DFT (r2SCAN) run on wulfenite (lead molybdate) finished: shear modulus (isotropic average) = 26.5 GPa, E_iso = 71.1 GPa, polycrystalline Poisson's ratio ν = 0.342, elastic stiffness c12 = 70.5 GPa, elastic stiffness c13 = 54.3 GPa, elastic stiffness c33 = 98.2 GPa [lab value: shear modulus 25 GPa (wulfenite, single crystal, 298 K, isotropic average), Young's modulus 66 GPa, Poisson's ratio 0.35, C12 63.2 GPa (experiment of Gabrielyan 1975), C13 51 GPa (wulfenite, single crystal, 298 K), C33 95.2 GPa (experiment of Gabrielyan 1975)]
r2SCAN+rVV10 run on Cs3MgBr5 (I4/mcm) finished: effective mass of holes in the a–b plane = 3.2 mₑ, hole effective mass along [001] = 14 mₑ
r2SCAN+rVV10 run on Rb2PbCl4 (Pbam) finished: enthalpy of formation = -1.9 eV atom⁻¹
DFT (r2SCAN) run on Ti4SnC3 (P6_3/mmc) finished: Re ε_r at 633 nm wavelength = 5.1, imaginary part of the dielectric function at 633 nm = 25
r2SCAN+DMFT at 600 K with a fixed double counting run on Fe3Sn (Pm-3m), double counting: fixed, bands: r2scan, kelvin: 600 finished: magnetic-ion contribution to the states at the poorer edge of the DMFT gap (0 if there is no gap or a wide band sets it) = 0.00 %, site-averaged persistent magnetic moment μ_Fe in DMFT = 1.91 Bohr magnetons
DFT (r2SCAN) run on ZnTe6O13 (R-3) finished: effective mass of electrons = 4.20 mₑ
DFT (r2SCAN) run on Nb3Fe (Pm-3n) finished: d ln M/d ln V = 1.57, B = 172 GPa
hybrid DFT (HSE06) run on HgClI (P21/m), on the lattice of CdClI finished: calculated direct gap E_g,dir = 2.333 eV
DFT (r2SCAN) run on (110)-oriented Sr2AlSbO6 surface (Fm-3m) finished: E_surf = 1.6 J/m²
DFT (PBEsol) run on YAgSn2S4 (P2/m), ε_[001] = +2%, uniaxial finished: lowest zone-center optical phonon frequency (negative if imaginary) = -35.09 1/cm
DFT (r2SCAN) run on K3TmSb2O6 (P-3m1) (remark: 4f levels left out) finished: calculated E_gap = 3.1 eV
DFT (r2SCAN) run on SrMnIrGe2 (I-4m2) finished: DOS at E_F = 0.36 per eV per atom
r2SCAN+rVV10 with HSE06 band edges run on Au(SeO3)Cl (P-1), oxygen interstitial (remark: further charges may be stable) finished: no-phonon line energy for electron trapping by the defect in charge state +1 = 2.22 eV, lattice relaxation energy for electron capture by the +1 charge state = 1.26 eV, PL band maximum ħω_max for radiative capture of a CBM electron in charge state +1 = 0.95 eV, PL FWHM (300 K, electron capture, initial charge +1) = 0.62 eV
DFT (r2SCAN) run on a-Ta-Al-O (cation ratio Ta:Al = 85:15) (remark: a learned potential made the glass) finished: static dielectric constant = 15.875
DFT (r2SCAN) run on ScAlIrO6 (P-31c) finished: electron occupation of the 2p subshell per oxygen atom = 4.9, occupied O 2p band centre relative to the VBM = -3.26 eV
DFT (r2SCAN) run on TiNb3V8 (P3m1) finished: temperature coefficient of resistivity at 300 K = 0.37 % per K, electrical resistivity at 77 K = 16 μΩ cm, 8 nm wire resistivity at 300 K along the best of three axes = 120 μΩ cm, current-weighted average electron MFP ⟨ℓ⟩ at 300 K = 1.3 nm, Drude relaxation time at 300 K = 6.9 fs, Wiedemann–Franz electronic thermal conductivity at 300 K = 6.1 W m⁻¹ K⁻¹
hybrid DFT (HSE06) run on Ta2PdTe6 (C2/m) finished: calculated E_gap = 0.0 eV
PET-OMat-S (machine-learned potential) run on Y2Fe4Si3Ge (Amm2), +1.2% biaxial strain parallel to (001) finished: lowest zone-center optical phonon frequency (negative if imaginary) = 109.2 1/cm
DFT (r2SCAN) run on ZrHg2In (P4/mmm) finished: zirconium 4d density of states at the Fermi energy per eV per zirconium atom = 0.98, mercury 5d density of states at the Fermi energy per eV per mercury atom = 0.021, indium 5s density of states at the Fermi energy per eV per indium atom = 0.008, indium 5p density of states at the Fermi energy per eV per indium atom = 0.16
DFT (r2SCAN) run on Sr2Pd3Sb2As (Immm) finished: Drude plasma frequency = 3.36 eV, rms Fermi velocity ⟨v_F²⟩^(1/2) = 5.83 ×10⁵ m/s, interconnect figure of merit ρλ = 28.3 ×10⁻¹⁶ Ω m², lowest plasma frequency ω_p = 3.03 eV, maximum plasma energy ħω_p = 3.65 eV, resistivity scaling figure of merit ρλ for the best axis = 23.3 ×10⁻¹⁶ Ω m²
DFT (r2SCAN) run on U4Pt11Ga20 (C2/m) finished: density of states at the Fermi energy including spin-orbit interaction = 0.46 per eV per atom
r2SCAN+rVV10 run on Y5AlBi2 (Pbam) finished: enthalpy of formation = -0.7 eV atom⁻¹
r2SCAN+rVV10 run on Ga2TeSe2 (Cc), at T = 600 K finished: lattice thermal conductivity κ_L of an individual 100 nm crystallite along the a axis = 0.96 W m⁻¹ K⁻¹, lattice thermal conductivity along the b axis within a single 100 nm grain = 0.76 W m⁻¹ K⁻¹, κ_L along c in a single 100 nm grain = 1.2 W m⁻¹ K⁻¹
hybrid DFT (HSE06) run on NbO2 (niobium dioxide) (Pbca) finished: cell volume per atom = 11 Å³ per atom [lab value: NbO2 (I41/a): volume 11.69 Å³/atom (diffraction)]
r2SCAN with HSE06 band edges run on Al4SiC4 (P6_3mc), vacant aluminum site, Wyckoff position 2b at (1/3, 2/3, 0.3) (remark: further charges may be stable) finished: 0–0 transition energy for hole capture starting from charge state -3 = 1.12 eV, relaxation energy E_rel (hole capture, initial charge -3) = 0.44 eV, classical activation barrier to radiationless hole capture at a centre of charge -3 = 0.27 eV, emission peak energy for radiative hole capture in charge state -3 = 0.68 eV
DFT (r2SCAN) run on wollastonite (CaSiO3) (P-1), at 300 K finished: κ_lat = 4.6 W m⁻¹ K⁻¹, isotope-pure lattice thermal conductivity (LTC) = 4.7 W m⁻¹ K⁻¹, lattice contribution to the thermal conductivity with 100 nm grains = 3.3 W m⁻¹ K⁻¹, lattice thermal diffusivity α_L = 2.2 mm²/s, heat capacity at constant volume (C_v) = 2.13 MJ/(m³ K), heat-capacity-weighted anharmonic phonon linewidth as a percentage of frequency = 2.0 [lab value: thermal conductivity 4.03 W/(m K) (wollastonite, polycrystal, 298 K, average over crystal orientations)]
r2SCAN+U run on ZnCo4O8 (C2/m), at 300 K finished: upper cut-off frequency enclosing 50% of the integrated spectral thermal conductivity κ(ω) = 165 1/cm, upper cut-off frequency enclosing 90% of the integrated spectral thermal conductivity κ(ω) = 360 1/cm
DFT (r2SCAN) run on amorphous Cu-Zr-Al alloy (46 at.% Zr and 8 at.% Al, balance Cu) (remark: a learned potential made the glass) finished: Kubo-Greenwood dc resistivity at T = 300 K = 172 μΩ cm
DFT (r2SCAN) run on Nb3Cr8Al (P3m1) finished: EFG V_zz (Al) = -0.01 ×10²¹ V/m²
DFT (r2SCAN) run on Pt3B2 (R-3c) finished: reflectance (λ = 450 nm) = 49 %, reflectance (λ = 550 nm) = 49 %, reflectance (λ = 633 nm) = 47 %, reflectance (λ = 650 nm) = 47 %
DFT (r2SCAN) run on Cu3Ag17 (P1) finished: cell volume per atom = 16 Å³ per atom
DFT (r2SCAN) run on V2Rh2Ge9 (Imm2), temperature: 300 finished: r2SCAN-BTE orientationally averaged lattice thermal conductivity at 300 K in the isotopically pure limit = 13.29 W m⁻¹ K⁻¹, proportion of heat-carrying phonon scattering due to four-phonon interactions in an r2SCAN BTE calculation at 300 K = 4.8 %, phonon mean free path at 50% cumulative lattice thermal conductivity at 300 K (BTE, r2SCAN) = 124.7 nm, κ_L(isotopically pure)/κ_L(natural) − 1 (r2SCAN, 300 K) = 6.0 %